Calculated properties

r2SCAN+D3(BJ) gives a 2D form of platinum ditelluride [P63mc] (layer count 4) (remark: doubtful) a work function Φ of 4.37 eV. Measurements on PtTe2 (1T, P-3m1) find a work function of 4.65 eV (single crystal, (001) face, ultraviolet photoelectron spectroscopy).

r2SCAN+U+rVV10 shifted to the HSE06 gap gives NaNpVCl6 [P-31c] a n_o(589 nm) of 1.80 and a refractive index along the c axis at 589 nm of 1.74.

HSE gives B1 Ga3 N4 [Cm] an atomic volume of 9.9 Å³ per atom.

HSE predicts that CoCl2·2H2O [C2/m] has a largest unsigned sphere-projected magnetic moment among cobalt sites of 2.59 μB. Experimentally, it has an ordered moment of 3.3 μB (single crystal, for Co, neutron diffraction).

r²SCAN predicts that Ba5In2Ga [Pbam] has a shortest Ba–Ga bond length of 3.29 angstrom and a shortest Ba–In bond length of 3.61 angstrom.

r²SCAN predicts that Ba2 Ca1 S3 [P-3m1] has a calculated minimum vertical band gap of 2.825 eV.

r2SCAN with HSE06 band edges gives GaW on amorphous ZrO2 (remark: a learned potential made the glass; doubtful) a hole Schottky barrier of 3.886 eV.

r2SCAN+rVV10 gives Au1 Br2 Cl1 K4 [P2/m] an EFG V_zz (Cl) of -0.25 ×10²¹ V/m², an EFG asymmetry parameter η at the Cl site of 0.60, a modulus of the chlorine nuclear quadrupole coupling e²Qq/h of 0.489 MHz and a highest zero-field quadrupole resonance frequency of the Cl nuclei of 0.258 MHz.

r2SCAN+rVV10 predicts that As1 Ba4 Cl5 [Immm] has an atomic volume of 35.8 Å³ per atom.

r²SCAN gives Ag1 Pt1 Zn2 [Pmmm] an interband ε_2 at 0.5 eV of 41, an interband ε_2 at 0.75 eV of 24, an interband ε_2 at 1 eV of 25, an interband ε_2 at 1.25 eV of 15, an interband ε_2 at 1.5 eV of 8.3 and an interband ε_2 at 2 eV of 4.8.

r2SCAN+rVV10 gives Pb1 Rb2 S1 Te1 [P21/m] an E_hull of 17 meV per atom, a cohesive energy of 3.06 eV atom⁻¹, a density of 4.31 g/cm3 and a formation energy E_f calculated with spin–orbit coupling (SOC) of -0.967 eV atom⁻¹.

HSE predicts that Al2 Au4 Ga1 In1 S8 [Amm2] has a calculated band-gap energy of 1.17 eV.

HSE gives Al3 As2 In2 Sb3 [R3m] ((0001) biaxial strain, ε = -3%) (remark: without LO-TO splitting) a highest phonon wavenumber at q = 0 (without LO–TO splitting) of 373 cm^-1.

HSE predicts that Tm2V2O7 [Fd-3m] (remark: 4f levels left out) has a calculated band-gap energy of 2.09 eV.

MS2 predicts that dioptase (CuSiO3·H2O) has a cell parameter a of 14.610 angstrom and a lattice parameter c of 7.769 angstrom. When it is measured, a = 14.61, c = 7.8 Å (dioptase (phenacite type), 298 K, X-ray diffraction).

vdW-DF-C09 predicts that C3 Si5 [P-4m2] has an atomic volume of 13.5 Å³ per atom.

r2SCAN+rVV10 predicts that Ag(110) on a SrP(10-10) substrate (remark: this method failed a lab check: work of separation) has an ideal work of separation (W_sep) of 1.55 J/m^2.

r²SCAN predicts that Pt1 S1 Si1 [Pbca] has a valence-band separation E_v1 − E_v2 of 0.00 eV.

r²SCAN predicts that Mg5 S2 Se1 Te2 [C2/m] has a m_h* (harmonic average over directions) of 0.433 m0.

r²SCAN gives Ag3 F12 Mg4 [Im-3] a G of 39.4 GPa, a Young's modulus E of 103 GPa, a Poisson's ratio σ of 0.31, a density of 4.61 g/cm3, a K of 92.0 GPa and a universal anisotropy index A^U of 0.00.

r2SCAN+rVV10 with HSE06 band edges gives Pt vacancy in Rb2PtCl6 [Fm-3m] a full width at half maximum of the emission band at room temperature for hole capture at charge -1 of 0.53 eV.

r2SCAN+rVV10 predicts that Ba2 O7 Ta2 [Immm] has a density of 7.67 g/cm3, an energy relative to the most stable decomposition products of 14 meV per atom and a cohesive energy of 7.09 eV atom⁻¹.

r2SCAN+rVV10 gives BiCu(CO3)2 [P21/c] an atomic volume of 12.3 Å³ per atom.

r2SCAN+U gives MgMnInO4 [P4122] (at 300 K) a phononic part of the thermal conductivity for heat flow along the crystallographic a axis of 15 W m-1 K-1, a κ_L,b of 15 W m-1 K-1 and a κ_ph ∥ c of 13 W m-1 K-1.

r2SCAN+U predicts that K1 Ni1 O4 Pa1 [Imma] has a modulus of the nickel nuclear quadrupole coupling e²Qq/h of 22.5 MHz and a highest zero-field quadrupole resonance frequency of the Ni nuclei of 11.3 MHz.

r2SCAN+U gives tungsten(IV) oxide [Fm-3m] a rate of change of the top mode's frequency with pressure of 3.0 cm-1/GPa, a Gruneisen parameter of the highest phonon mode of 1.46, a lowest Grüneisen parameter among modes from 50 cm-1 upward of 1.46 and a bulk modulus of 306 GPa.

r2SCAN+U gives cobalt(II) antimonate [P-31m] a largest phonon frequency in the Brillouin zone of 698 cm^-1, an ω_LO,max at Γ of 688 cm^-1, a mean vibrational frequency of 393 cm^-1, a Debye temperature from the mean lattice vibrational frequency of 754 K, a width of the largest phonon bandgap of 54 cm^-1 and an E_ZPE of 73.1 meV per atom.

r2SCAN+rVV10 predicts that Ba2IrInN [P4/mmm] has an interband ε_2 at 3 eV of 6.6 and an interband ε_2 at 5 eV of 4.4.

r²SCAN predicts that Ba1 Cu2 Sn2 [C2/m] has a Ba 5d contribution to N(E_F) in states per eV per Ba atom of 0.50, a Cu 3d contribution to N(E_F) in states per eV per Cu atom of 0.10, a Sn 5s contribution to N(E_F) in states per eV per Sn atom of 0.046 and a Sn 5p contribution to N(E_F) in states per eV per Sn atom of 0.53.

r2SCAN with HSE06 band edges predicts that O_i in Mg3 O6 W1 [R-3] (at the chemical potential limit most favorable to the defect) has a formation energy at the VBM for charge state +2 of 0.36 eV, a formation energy at the VBM for charge state +1 of 1.22 eV, a formation energy at the VBM for charge state 0 of 2.63 eV and a formation energy at the VBM for charge state -2 of 8.09 eV.

r2SCAN+SOC predicts that W2MoAl [Ama2] has a formation energy per atom of -0.13 eV atom⁻¹.

r²SCAN gives Ba2 N1 Ni2 Sn2 [C2/m] an elastic modulus c11 of 53.9 GPa, an elastic modulus c12 of 36.5 GPa, an elastic modulus c13 of 28.2 GPa, an elastic modulus c22 of 95.4 GPa, an elastic modulus c23 of 41.1 GPa and an elastic modulus c33 of 89.3 GPa.